Calculated properties

Q: What does r2SCAN meta-GGA give for YInTe3 (space group Ama2)?
A: The index of refraction for a-polarized light is 2.852, the refractive index n_b (E ∥ b) is 2.473 and the index of refraction for c-polarized light is 2.939.

Q: What does DFT (PBEsol) give for AlNbO4 (space group F-43m) (at 2 GPa)?
A: The calculated E_g is 5.03 eV.

Q: What does r2SCAN+rVV10 give for cubic LaZn(111) on top of rhombohedral NaRhO2(0001)?
A: The shortest distance across the interface is 2.36 angstrom and the dipole potential step across the interface is 2.42 eV.

Q: What does r2SCAN+rVV10 give for the neutral Sn vacancy in Ca2Pt2Sn (space group C2/c)?
A: The M_tot(with vacancy) − M_tot(pristine) is 0.00 μ_B.

Q: What does r2SCAN meta-GGA give for the (112) facet of CrVO4-type InPO4 (terminated by O over O and O)?
A: The surface energy per unit area is 0.76 J/m^2.

Q: What does r2SCAN+rVV10 give for Tl3CrS3 (space group P21/m)?
A: The largest spin magnetic moment in an atom-centered sphere is 2.79 μ_B.

Q: What does r2SCAN meta-GGA give for NiAu (space group P4/nmm) (2 GPa)?
A: The density of states N(E) averaged over approximately E_F ± 0.2 eV is 0.705 states/eV per atom, the average band velocity magnitude at E_F is 3.416 10⁵ m/s, the spin polarization ratio near the Fermi energy is -62.83 % and the largest single-site spin moment (m_max) is 0.742 μ_B.

Q: What does r2SCAN meta-GGA give for Sc4CuAu2Ga (space group R-3m)?
A: The Sc 3d projected DOS at the Fermi level (states/eV per Sc atom) is 0.76, the Cu 3d projected DOS at the Fermi level (states/eV per Cu atom) is 0.089, the Au 5d projected DOS at the Fermi level (states/eV per Au atom) is 0.11, the Ga 4s projected DOS at the Fermi level (states/eV per Ga atom) is 0.026 and the Ga 4p projected DOS at the Fermi level (states/eV per Ga atom) is 0.31.

Task: estimate the r2SCAN meta-GGA result for Mg6IrAg5 (space group Immm).
Answer: heat of formation -0.24 eV atom⁻¹

Task: estimate the r2SCAN meta-GGA result for Yb2FeS4 (space group Fd-3m).
Answer: crystallographic density D_x 5.53 g/cm³

Task: estimate the r2SCAN meta-GGA result for Fe3GaC2 (space group P63/mmc).
Answer: crystallographic density D_x 7.326 g/cm³, avg. NN distance r_NN 2.024 angstrom, a 2.885 angstrom, c-axis lattice parameter 16.43 angstrom and first-shell ⟨d⟩ at the Fe site 1.970 angstrom

Task: estimate the r2SCAN+rVV10 result for La5GeBi2 (space group Pnma).
Answer: La 5d projected DOS at the Fermi level (states/eV per La atom) 0.81, La 4f projected DOS at the Fermi level (states/eV per La atom) 0.069, Ge 4s projected DOS at the Fermi level (states/eV per Ge atom) 0.010, Ge 4p projected DOS at the Fermi level (states/eV per Ge atom) 0.13, Bi 6s projected DOS at the Fermi level (states/eV per Bi atom) 0.007 and Bi 6p projected DOS at the Fermi level (states/eV per Bi atom) 0.074

Q: What does r2SCAN meta-GGA give for Pt2Cu2Ge (space group R-3m)?
A: The calculated E_g is 0.00 eV.

Task: estimate the r2SCAN meta-GGA result for low-temperature LaIr2Si2.
Answer: magnetization M 0.00 μ_B/atom

Q: What does r2SCAN meta-GGA give for the (001) facet of LaSbO4 (space group I41/a) (11.6-Å-thick slab)?
A: The surface electron affinity χ is 4.01 eV.

Q: What does r2SCAN meta-GGA give for Y5Co2In4 (space group Pbam)?
A: The heat of formation is -0.47 eV atom⁻¹.

Q: What does HSE06 hybrid DFT give for the (010) facet of AgZnInTe3 (space group Cm) (8.9-Å-thick slab)?
A: The avg. NN distance r_NN is 2.677 angstrom, the film thickness (nucleus to nucleus) is 7.453 angstrom and the shortest interatomic distance is 2.598 angstrom.

Q: What does HSE06 hybrid DFT give for Sr2PtSbO6 (space group C2/m)?
A: The calculated minimum vertical gap between the valence and conduction bands is 1.93 eV.

Q: What does revPBE0 give for LiLa2AuO2Se2 (space group P-4m2) (+0.8% (001) biaxial strain)?
A: The calculated E_g is 2.89 eV.

Q: What does r2SCAN meta-GGA give for Y6SbP2S3 (space group C2/m)?
A: The shortest Y–S bond length is 2.76 angstrom, the shortest Y–P bond length is 2.78 angstrom and the shortest Y–Sb bond length is 2.96 angstrom.

Task: estimate the r2SCAN meta-GGA result for WMoNi2 (space group Pm).
Answer: position of the reflectivity dip 430 nm and reflectivity at the dip 57 %

Q: What does r2SCAN+rVV10 with HSE06 band edges give for monolayer WSeS stacked on monolayer MoS2?
A: The conduction-band offset (WSeS minus MoS2) is 0.158 eV.

Q: What does r2SCAN+rVV10 give for BaUTe4 (space group C2/m) (temperature: 300 K) (remark: metallic, and in good metals electrons carry most of the heat; the lattice part leaves out scattering by electrons, so may be too high)?
A: The phonon thermal conductivity along the a axis is 0.89 W/(m K), the κ_L along b is 1.6 W/(m K) and the c-axis phonon thermal conductivity k_ph is 0.94 W/(m K).

Task: estimate the DFT (PBEsol) result for Fe5Ga (space group C2/m) (ε = +2.4% along [010], all other strain components zero).
Answer: magnetization M 1.85 μ_B/atom

Q: What does the Bethe-Salpeter equation (on r2SCAN's bands) give for rhombohedral NdOF (space group R-3m)?
A: The BSE-calculated electron–hole binding energy of the lowest-lying spin-singlet exciton is 1.096 eV, the energy offset ΔE of the lowest optically bright exciton from the lowest singlet state is 290 meV, the energy of the first non-dark singlet exciton relative to the lowest singlet is 290 meV, the total oscillator strength of the first bright excitonic transition is 0.15 per nm³, the polarization-maximized oscillator strength of the lowest bright excitonic transition is 0.5 per nm³ and the singlet–triplet energy gap ΔE_ST is 95.5 meV.

Q: What does r2SCAN+rVV10 give for C11H11NO4S (space group P-1)?
A: The principal EFG component V_zz at the N site is -11.2 ×10²¹ V/m², the η_Q(N) is 0.09, the magnitude of e²qQ/h at the N site is 5.51 MHz, the N NQR frequency ν_NQR (highest line) is 4.26 MHz, the principal EFG component V_zz at the S site is 3.51 ×10²¹ V/m² and the η_Q(S) is 0.14.

Q: What does r2SCAN+rVV10 give for Ia-3 Lu2O3(110) on Ia-3 Dy2O3(110)?
A: The W_sep is 3.27 J/m^2, the shortest distance across the interface is 2.17 angstrom and the dipole potential step across the interface is 0.480 eV.

Q: What does SCAN give for pyrochlore Y2Ti2O7 (space group Fd-3m)?
A: The bulk modulus is 203 GPa.
Measurements on it find a bulk modulus of 204 GPa (high-pressure X-ray diffraction).

Q: What does SevenNet-0 (machine-learned potential) give for MgBe2ZnS4 (space group P-42m) (-1% (001) biaxial strain)?
A: The mean atomic volume is 17.7 A^3/atom.

Q: What does r2SCAN meta-GGA give for Ca2MgRh5B2 (space group P4/mbm)?
A: The magnitude of e²qQ/h at the Mg site is 1.29 MHz, the Mg NQR frequency ν_NQR (highest line) is 0.386 MHz, the principal EFG component V_zz at the B site is 0.31 ×10²¹ V/m², the η_Q(B) is 0.30, the magnitude of e²qQ/h at the B site is 0.305 MHz and the B NQR frequency ν_NQR (highest line) is 0.155 MHz.

Task: estimate the r2SCAN meta-GGA result for MgInAlSe4 (space group I-4).
Answer: calculated E_g (direct) 2.446 eV

Task: estimate the EAM (force field) result for PtPd6Ag (space group P4/mmm) (remark: without LO-TO splitting).
Answer: maximum zone-center phonon frequency (no LO-TO splitting) 208 cm^-1